Simulation summary

DFT-r2SCAN gives Gd2 Hf1 O5 [C2/c] a heat capacity at constant volume (50 K) of 35.2 J/(mol K), a heat capacity at constant volume (100 K) of 78.4 J/(mol K), a heat capacity at constant volume (200 K) of 134.4 J/(mol K), a heat capacity at constant volume (298 K) of 161.6 J/(mol K), a heat capacity at constant volume (600 K) of 188.0 J/(mol K) and a heat capacity at constant volume (1000 K) of 195.2 J/(mol K).

PBEsol+DMFT predicts that Ni1 Pt3 [P4/mmm] (+1.6% uniaxial strain along [001], other dimensions held) has a Sommerfeld coefficient γ of 22.312 mJ/(mol K²).

PBEsol+DMFT gives As2 Co6 Sr1 [P4/mmm] a Sommerfeld coefficient γ of 135.63 mJ/(mol K²).

r2SCAN+rVV10 gives 2H-WS2 [P63/mmc] a vibrational entropy S$_{vib}$ at T = 50 K of 4.5 J/(mol K), a vibrational entropy S$_{vib}$ at T = 100 K of 16.2 J/(mol K), a vibrational entropy S$_{vib}$ at T = 200 K of 43.5 J/(mol K), a vibrational entropy S$_{vib}$ at T = 298 K of 66.9 J/(mol K), a vibrational entropy S$_{vib}$ at T = 600 K of 114.3 J/(mol K) and a vibrational entropy S$_{vib}$ at T = 1000 K of 151.5 J/(mol K). When it is measured, the standard entropy is 64.9 J/(mol K) (hexagonal, 298 K).

PBEsol+DMFT gives Mo1 Rh6 Sn1 [P4/mmm] a Sommerfeld coefficient γ of 12.960 mJ/(mol K²).

DFT-r2SCAN predicts that Ge2 Mn6 P1 [P-62m] has an energy above the convex hull of 0.0 meV atom⁻¹, a cohesive energy of 3.72 eV per atom, a density of states at the Fermi level of 0.21 per eV per atom, a γ$_{band}$ of 4.41 mJ/(mol K²) and a density ρ of 7.00 g/cm^3.

DFT-r2SCAN gives Sr2RhC2 [P-3m1] an energy above the convex hull of 0.0 meV atom⁻¹, a cohesive energy of 5.14 eV per atom, a density of states at the Fermi level of 0.56 per eV per atom, a γ$_{band}$ of 6.55 mJ/(mol K²) and a density ρ of 4.79 g/cm^3.

DFT-r2SCAN predicts that Cd2 Mg1 Yb1 [Fm-3m] has an energy above the convex hull of 0.0 meV atom⁻¹, a cohesive energy of 1.78 eV per atom, a density of states at the Fermi level of 0.76 per eV per atom, a γ$_{band}$ of 7.16 mJ/(mol K²), a density ρ of 7.57 g/cm^3 and a SOC-corrected formation energy of -0.317 eV per atom.

DFT-r2SCAN gives Ag1 Ba6 Pt1 Rh1 [P-31c] an energy above the convex hull of 20 meV atom⁻¹, a cohesive energy of 3.29 eV per atom, a density of states at the Fermi level of 0.55 per eV per atom, a γ$_{band}$ of 11.61 mJ/(mol K²), a density ρ of 4.97 g/cm^3 and a SOC-corrected formation energy of -0.362 eV per atom.

PBEsol+DMFT predicts that a (100) slab of Co1 Ir2 Ru1 [I4/mmm] (3.7 Å film) has a Sommerfeld coefficient γ of 33.816 mJ/(mol K²).

r2SCAN+rVV10 predicts that Ag5 Cl12 U1 [P-1] has an energy above the convex hull of 21 meV atom⁻¹, a cohesive energy of 3.17 eV per atom, a density of states at the Fermi level of 0.25 per eV per atom, a γ$_{band}$ of 10.6 mJ/(mol K²) and a density ρ of 4.47 g/cm^3.

DFT-r2SCAN predicts that Nb12SnSb3 [Pmmm] has an energy above the convex hull of 0.0 meV atom⁻¹, a cohesive energy of 5.84 eV per atom, a density of states at the Fermi level of 0.76 per eV per atom, a γ$_{band}$ of 28.6 mJ/(mol K²), a density ρ of 8.98 g/cm^3 and a SOC-corrected formation energy of -0.330 eV per atom.

PBEsol+DMFT predicts that Co8 Ga1 [I4/mmm] has a Sommerfeld coefficient γ of 126.09 mJ/(mol K²).

DFT-r2SCAN gives Ti6WZn5 [Cmmm] an energy above the convex hull of 20 meV atom⁻¹, a cohesive energy of 3.83 eV per atom, a density of states at the Fermi level of 0.72 per eV per atom, a γ$_{band}$ of 20.4 mJ/(mol K²), a density ρ of 7.16 g/cm^3 and a SOC-corrected formation energy of -0.205 eV per atom.

DFT-r2SCAN gives Au1 La5 Pd2 [I4/mcm] an energy above the convex hull of 41 meV atom⁻¹, a cohesive energy of 4.54 eV per atom, a density of states at the Fermi level of 0.90 per eV per atom, a γ$_{band}$ of 17.04 mJ/(mol K²), a density ρ of 8.07 g/cm^3 and a SOC-corrected formation energy of -0.636 eV per atom.

DFT-PBEsol gives C2 Ge1 Si1 [R3m] a S_298.15 of 44.88 J/(mol K).

DFT-r2SCAN predicts that Cu2 P1 [Fm-3m] has an energy above the convex hull of 0.0 meV atom⁻¹, a cohesive energy of 3.85 eV per atom, a density of states at the Fermi level of 0.38 per eV per atom, a γ$_{band}$ of 2.70 mJ/(mol K²) and a density ρ of 6.50 g/cm^3. As measured, Cu2 P1 (phase not stated) has a density of 6.4 g/cm³.

r2SCAN+U, harmonic, at constant volume gives Li4 Mo1 O5 [P-1] a harmonic isochoric heat capacity at 298 K from r2SCAN with a Hubbard U correction of 185 J/(mol K).

r2SCAN+rVV10 gives I2 O1 Tc1 [Immm] an energy above the convex hull of 86 meV atom⁻¹, a cohesive energy of 3.79 eV per atom, a density of states at the Fermi level of 0.58 per eV per atom, a γ$_{band}$ of 5.44 mJ/(mol K²), a density ρ of 6.13 g/cm^3 and a SOC-corrected formation energy of -0.686 eV per atom.

DFT-r2SCAN gives Co1 Sn2 Ta6 [P-62m] an energy above the convex hull of 104 meV atom⁻¹, a cohesive energy of 6.59 eV per atom, a density of states at the Fermi level of 0.48 per eV per atom, a γ$_{band}$ of 10.26 mJ/(mol K²), a density ρ of 14.2 g/cm^3 and a SOC-corrected formation energy of -0.051 eV per atom.

DFT-r2SCAN gives Ag2SO4 [I-42m] a heat capacity at constant volume (50 K) of 53.9 J/(mol K), a heat capacity at constant volume (100 K) of 80.5 J/(mol K), a heat capacity at constant volume (200 K) of 108.5 J/(mol K), a heat capacity at constant volume (298 K) of 126.7 J/(mol K), a heat capacity at constant volume (600 K) of 155.4 J/(mol K) and a heat capacity at constant volume (1000 K) of 166.6 J/(mol K). Experiment gives Ag2SO4 (Fddd) a heat capacity of 131.4 J/(mol K) (298.15 K, evaluated compilation).

PET-MAD, harmonic, at constant volume, on a structure that the potential relaxed and DFT didn't predicts that Zn4HfN4 [Cmcm] has a lattice specific heat C$_v$ at 298 K (harmonic phonons, ML potential) of 180.0 J/(mol K).

PBEsol+DMFT predicts that Cu1 Pd5 Ti2 [I4/mmm] (-2.4% biaxial strain in the (001) plane) has a Sommerfeld coefficient γ of 39.408 mJ/(mol K²).

DFT-r2SCAN gives Au4 La3 Ni2 [C2/m] an energy above the convex hull of 60 meV atom⁻¹, a cohesive energy of 4.53 eV per atom, a density of states at the Fermi level of 0.72 per eV per atom, a γ$_{band}$ of 15.30 mJ/(mol K²), a density ρ of 10.66 g/cm^3 and a SOC-corrected formation energy of -0.681 eV per atom.